Computed values

Formula & Space group & Case & Method & Remark & Result & experiment \\
\hline
Pb$_3$ZnMg$_2$Se$_3$Te$_3$ & P31m & - & mTASK & - & computed smallest direct gap 2.216 eV & - \\
C$_{18}$H$_{12}$Br$_4$ & P$\bar{1}$ & +2.4% equibiaxial strain in (001), other strain components zero & vdW-DF3-opt2 & - & computed smallest direct gap 1.538 eV & - \\
Cd2Ga2O5 & R3m & +3.6% shear strain between [0001] and [11-20] & HSE06 & - & computed smallest direct gap 1.341 eV & - \\
ordered Mg$_{0.5}$Zn$_{0.5}$Te & Pmc2$_1$ & +1.2% (100) biaxial strain & r2SCAN & - & computed smallest direct gap 2.082 eV & - \\
MnGeO$_2$ & Cmc2$_1$ & - & rev-vdW-DF2 & - & computed smallest direct gap 0.786 eV & - \\
ordered Hf$_{0.75}$Zr$_{0.25}$O$_2$ & Amm2 & - & GW (G0W0@HSE06) & - & computed smallest direct gap 6.624 eV & - \\
Ca2H3Br & P-3m1 & -0.8% uniaxial strain along [0001] & PBEsol & - & computed smallest direct gap 1.667 eV & - \\
Rb$_4$I$_3$BrF$_4$ & Amm2 & [001] axis strained uniaxially by +1% & HSE06 & - & computed smallest direct gap 2.767 eV & - \\
Al$_5$Ga$_3$PAs$_7$ & Pm & [001] axis strained uniaxially by +1.6% & GLLB-SC & - & computed smallest direct gap 1.810 eV & - \\
ordered Cd$_{0.5}$Zn$_{0.5}$Te & P$\bar{4}$m2 & - & HSEsol & - & computed smallest direct gap 1.587 eV; median energy of the optical transitions 4.917 eV & - \\
plattnerite (PbO$_2$) & - & -2.4% (100) biaxial strain & QSGW & doubtful: the step to a band edge, which was taken from another method's bands, may not hold here & computed smallest direct gap 1.106 eV & - \\
WZ GaAs & - & - & HSE06 & - & computed smallest direct gap 1.341 eV; median energy of the optical transitions 4.736 eV & GaAs (zincblende, F-43m): band gap 1.42 eV (300 K, spectroscopic ellipsometry) \\